{"formula": "Cr4SbP7", "sg": "P1", "case": "at 5 GPa", "xc": "DFT-r2SCAN", "unit cell dimension a [angstrom]": 4.424, "lattice constant b [angstrom]": 6.116, "c-axis lattice parameter [angstrom]": 6.424, "calculated density [g cm⁻³]": 5.755, "mean distance to the closest neighbouring atom [angstrom]": 2.314, "shortest Sb–neighbor distance in the first coordination shell [angstrom]": 2.349}
{"formula": "tetragonal barium titanium sulfide Ba₃Ti₂S₆", "sg": "I4/mmm, tetragonal", "xc": "DFT-PBEsol", "unit cell dimension a [angstrom]": 4.719, "c-axis lattice parameter [angstrom]": 24.25, "calculated density [g cm⁻³]": 4.304, "mean distance to the closest neighbouring atom [angstrom]": 2.556}
{"formula": "tetragonal MgScTi₄Co₆ intermetallic", "sg": "I4/mmm, tetragonal", "case": "at 10 GPa", "xc": "DFT-PBEsol", "unit cell dimension a [angstrom]": 4.086, "c-axis lattice parameter [angstrom]": 17.80, "calculated density [g cm⁻³]": 6.865, "mean distance to the closest neighbouring atom [angstrom]": 2.468, "shortest Co–neighbor distance in the first coordination shell [angstrom]": 2.409, "largest Co–ligand distance in the first coordination shell [angstrom]": 2.889}
{"formula": "trigonal sodium copper sulfide NaCu₄S₄", "sg": "P3̄m1, trigonal", "xc": "DFT-r2SCAN", "unit cell dimension a [angstrom]": 3.795, "c-axis lattice parameter [angstrom]": 12.05, "calculated density [g cm⁻³]": 4.479, "mean distance to the closest neighbouring atom [angstrom]": 2.288, "average nearest-neighbor distance around S (CN = 4) [angstrom]": 2.251, "expt.": "a = 3.83, c = 12.07 Å"}
{"formula": "rhombohedral GST124", "sg": "R3m, rhombohedral", "case": "palladium replacing antimony (site 2 of 2), 1 in 8", "xc": "r²SCAN+rVV10", "unit cell dimension a [angstrom]": 4.177, "c-axis lattice parameter [angstrom]": 42.27, "average nearest-neighbor distance at the 6-coordinate dopant site [angstrom]": 2.840, "relative variation of the volume per atom [%]": -3.510}
{"formula": "monoclinic titanium tantalum aluminum carbide TiTaAl₂C₄", "sg": "C2/m, monoclinic", "xc": "DFT-r2SCAN", "unit cell dimension a [angstrom]": 10.03, "lattice constant b [angstrom]": 3.094, "c-axis lattice parameter [angstrom]": 5.352, "calculated density [g cm⁻³]": 6.721, "mean distance to the closest neighbouring atom [angstrom]": 2.151, "angle between the a and c axes of the conventional cell [deg]": 100.2}
{"formula": "trigonal Ba₇Sr₄Ca intermetallic", "sg": "P3̄m1, trigonal", "xc": "DFT-r2SCAN", "unit cell dimension a [angstrom]": 6.964, "c-axis lattice parameter [angstrom]": 17.19}
{"formula": "Se2 Te1", "case": "sulfur replacing selenium in a sheet, 1 in 24", "xc": "DFT-PBEsol", "unit cell dimension a [angstrom]": 3.889, "lattice constant b [angstrom]": 5.127, "vertical height h between the lowest and highest atoms [angstrom]": 1.881, "average nearest-neighbor distance at the 2-coordinate dopant site [angstrom]": 2.462, "per-atom area change ΔA/A0 [%]": -0.389}
{"formula": "rhombohedral Sb1 Sc1 Sn1 Te4", "sg": "R3m, rhombohedral", "case": "-2% uniaxial strain along [0001]", "xc": "r²SCAN+rVV10", "unit cell dimension a [angstrom]": 4.291, "c-axis lattice parameter [angstrom]": 40.89, "calculated density [g cm⁻³]": 6.079, "mean distance to the closest neighbouring atom [angstrom]": 2.974, "shortest Sc–neighbor distance in the first coordination shell [angstrom]": 2.886, "largest Sc–ligand distance in the first coordination shell [angstrom]": 3.030}
{"formula": "ZrPtNi4", "sg": "F-43m", "case": "at 2.5 GPa", "xc": "DFT-r2SCAN", "unit cell dimension a [angstrom]": 6.700, "calculated density [g cm⁻³]": 11.51, "mean distance to the closest neighbouring atom [angstrom]": 2.493}
{"formula": "tetragonal magnesium lanthanum indium silicide Mg₂LaInSi", "sg": "I4mm, tetragonal", "xc": "DFT-r2SCAN", "unit cell dimension a [angstrom]": 4.451, "c-axis lattice parameter [angstrom]": 12.11, "calculated density [g cm⁻³]": 4.573, "mean distance to the closest neighbouring atom [angstrom]": 2.824}
{"formula": "trigonal As2 Ga3 N1", "sg": "P3m1, trigonal", "xc": "DFT-r2SCAN", "unit cell dimension a [angstrom]": 3.757, "c-axis lattice parameter [angstrom]": 9.228, "calculated density [g cm⁻³]": 5.492, "mean distance to the closest neighbouring atom [angstrom]": 2.203, "shortest Ga–neighbor distance in the first coordination shell [angstrom]": 1.944, "largest Ga–ligand distance in the first coordination shell [angstrom]": 2.441}
{"formula": "monoclinic As1 In4 N1 P2", "sg": "Pm, monoclinic", "case": "-1% biaxial strain in the (100) plane", "xc": "DFT-r2SCAN", "unit cell dimension a [angstrom]": 6.650, "lattice constant b [angstrom]": 3.989, "c-axis lattice parameter [angstrom]": 6.967, "calculated density [g cm⁻³]": 5.483, "mean distance to the closest neighbouring atom [angstrom]": 2.369, "shortest As–neighbor distance in the first coordination shell [angstrom]": 2.603}
{"formula": "monoclinic ordered Cs₂Zn₀.₅Cd₀.₅SbH", "sg": "Pm, monoclinic", "case": "-1% uniaxial strain along [001]", "xc": "DFT-HSE06", "unit cell dimension a [angstrom]": 7.916, "lattice constant b [angstrom]": 4.686, "c-axis lattice parameter [angstrom]": 10.84, "calculated density [g cm⁻³]": 4.184, "mean distance to the closest neighbouring atom [angstrom]": 2.596, "shortest Cd–neighbor distance in the first coordination shell [angstrom]": 1.872}
{"formula": "orthorhombic B6 Na3 O13 V1", "sg": "P2₁2₁2₁, orthorhombic", "xc": "DFT-PBE", "remark": "it relaxed far from the starting structure", "unit cell dimension a [angstrom]": 7.775, "lattice constant b [angstrom]": 10.346, "c-axis lattice parameter [angstrom]": 12.883, "expt.": "a = 7.736, b = 10.188, c = 12.57 Å (273 K, diffraction, on the paper's own axes)"}
{"formula": "NaCl-type barium telluride", "xc": "r²SCAN-L", "unit cell dimension a [angstrom]": 7.031, "expt.": "a = 6.99 Å (powder, X-ray diffraction)"}
{"formula": "orthorhombic MnFe₃Co₄Ni₈ intermetallic", "sg": "Pmm2, orthorhombic", "case": "aluminum replacing nickel (site 6 of 8), 12.5% Al", "xc": "DFT-PBEsol", "unit cell dimension a [angstrom]": 3.456, "lattice constant b [angstrom]": 3.564, "c-axis lattice parameter [angstrom]": 14.03, "average nearest-neighbor distance at the 12-coordinate dopant site [angstrom]": 2.517, "relative variation of the volume per atom [%]": 1.427}
{"formula": "monoclinic Ca₄PdIn intermetallic", "sg": "C2/c, monoclinic", "xc": "DFT-r2SCAN", "unit cell dimension a [angstrom]": 9.210, "lattice constant b [angstrom]": 14.01, "c-axis lattice parameter [angstrom]": 6.053, "calculated density [g cm⁻³]": 3.465, "mean distance to the closest neighbouring atom [angstrom]": 3.076, "angle between the a and c axes of the conventional cell [deg]": 110.5}
{"formula": "rhombohedral silver orthoperiodate", "sg": "R3̄c, rhombohedral", "xc": "HSE06+D3", "unit cell dimension a [angstrom]": 5.853, "c-axis lattice parameter [angstrom]": 32.250, "expt.": "a = 5.937, c = 32.147 Å (diffraction)"}
{"formula": "trigonal tin vanadium molybdenum sulfide SnVMoS₆", "sg": "P3m1, trigonal", "case": "at 2 GPa", "xc": "rev-vdW-DF2", "unit cell dimension a [angstrom]": 3.380, "c-axis lattice parameter [angstrom]": 16.70, "calculated density [g cm⁻³]": 4.604, "mean distance to the closest neighbouring atom [angstrom]": 2.447, "shortest Mo–neighbor distance in the first coordination shell [angstrom]": 2.447, "largest Mo–ligand distance in the first coordination shell [angstrom]": 2.447}
{"formula": "monoclinic Ge2 I6 Sr1", "sg": "C2/m, monoclinic", "xc": "r²SCAN+rVV10", "unit cell dimension a [angstrom]": 18.59, "lattice constant b [angstrom]": 4.375, "c-axis lattice parameter [angstrom]": 8.815, "calculated density [g cm⁻³]": 4.699, "mean distance to the closest neighbouring atom [angstrom]": 3.028, "angle between the a and c axes of the conventional cell [deg]": 101.4}
{"formula": "Sb2Se2S", "sg": "C2/m", "xc": "r²SCAN+D3(BJ)", "unit cell dimension a [angstrom]": 6.889, "lattice constant b [angstrom]": 3.975, "c-axis lattice parameter [angstrom]": 9.774, "calculated density [g cm⁻³]": 5.535, "mean distance to the closest neighbouring atom [angstrom]": 2.799, "average nearest-neighbor distance around S (CN = 6) [angstrom]": 2.888}
{"formula": "Ca4Cu3AuGa2", "sg": "Cm", "xc": "DFT-r2SCAN", "unit cell dimension a [angstrom]": 6.945, "lattice constant b [angstrom]": 8.970, "c-axis lattice parameter [angstrom]": 6.959, "calculated density [g cm⁻³]": 5.406, "mean distance to the closest neighbouring atom [angstrom]": 2.739, "angle between the a and c axes of the conventional cell [deg]": 103.1}
{"formula": "alpha-anhydrous borax", "xc": "B3LYP", "unit cell dimension a [angstrom]": 6.597, "lattice constant b [angstrom]": 8.785, "c-axis lattice parameter [angstrom]": 10.593, "unit cell angle ∠(b, c) [deg]": 93.22, "β angle [deg]": 94.30, "angle between the a and b axes [deg]": 90.84}
{"formula": "Fe3B", "sg": "Pnma", "case": "+1% biaxial strain in the (010) plane", "xc": "DFT-PBEsol", "unit cell dimension a [angstrom]": 5.297, "lattice constant b [angstrom]": 6.471, "c-axis lattice parameter [angstrom]": 4.363, "calculated density [g cm⁻³]": 7.921, "mean distance to the closest neighbouring atom [angstrom]": 2.054, "shortest Fe–neighbor distance in the first coordination shell [angstrom]": 2.038, "expt.": "Fe3B (Pnma): a = 5.43, b = 6.66, c = 4.45 Å (polycrystal, X-ray and electron diffraction, on the paper's own axes); unstrained Fe3B (tetragonal, I-4): density = 7.3 g/cm³ (theoretical density)"}
{"formula": "monoclinic CoPt₃ intermetallic", "sg": "C2/m, monoclinic", "case": "+3.6% biaxial strain in the (001) plane", "xc": "DFT-r2SCAN", "unit cell dimension a [angstrom]": 9.417, "lattice constant b [angstrom]": 2.842, "c-axis lattice parameter [angstrom]": 4.602, "calculated density [g cm⁻³]": 17.84, "mean distance to the closest neighbouring atom [angstrom]": 2.702, "shortest Pt–neighbor distance in the first coordination shell [angstrom]": 2.699}
{"formula": "orthorhombic O4 Sb1 Sc1", "sg": "Cmmm, orthorhombic", "case": "-3% biaxial strain in the (010) plane", "xc": "DFT-r2SCAN", "unit cell dimension a [angstrom]": 6.413, "lattice constant b [angstrom]": 6.967, "c-axis lattice parameter [angstrom]": 3.044, "calculated density [g cm⁻³]": 5.633, "mean distance to the closest neighbouring atom [angstrom]": 1.953, "shortest O–neighbor distance in the first coordination shell [angstrom]": 1.900}
{"formula": "cubic cerium hexaboride", "sg": "Pm3̄m, cubic", "xc": "revTPSS", "unit cell dimension a [angstrom]": 4.098, "expt.": "a = 4.141 Å (cubic hexaboride)"}
{"formula": "cubic barium nickel tungstate", "sg": "Fm3̄m, cubic", "xc": "DFT-HSE06", "unit cell dimension a [angstrom]": 8.066, "expt.": "a = 8.067 Å (powder XRD)"}
{"formula": "monoclinic hafnium zirconium vanadium sulfide Hf₂ZrVS₈", "sg": "P2/m, monoclinic", "case": "phosphorus replacing sulfur (next to 2 Hf and 1 V), 1 in 16", "xc": "r²SCAN+D3(BJ)", "unit cell dimension a [angstrom]": 6.192, "lattice constant b [angstrom]": 3.575, "c-axis lattice parameter [angstrom]": 11.60, "average nearest-neighbor distance at the 3-coordinate dopant site [angstrom]": 2.505, "relative variation of the volume per atom [%]": 0.490}
{"formula": "TaNbC2", "sg": "P-1", "xc": "DFT-r2SCAN", "unit cell dimension a [angstrom]": 3.163, "lattice constant b [angstrom]": 5.476, "c-axis lattice parameter [angstrom]": 10.48}
{"formula": "WMoAs2Br2", "sg": "P3m1", "case": "+2% biaxial strain in the (0001) plane", "xc": "r²SCAN+D3(BJ)", "unit cell dimension a [angstrom]": 3.345, "c-axis lattice parameter [angstrom]": 13.05, "calculated density [g cm⁻³]": 7.739, "mean distance to the closest neighbouring atom [angstrom]": 2.576, "shortest Mo–neighbor distance in the first coordination shell [angstrom]": 2.567, "largest Mo–ligand distance in the first coordination shell [angstrom]": 2.595}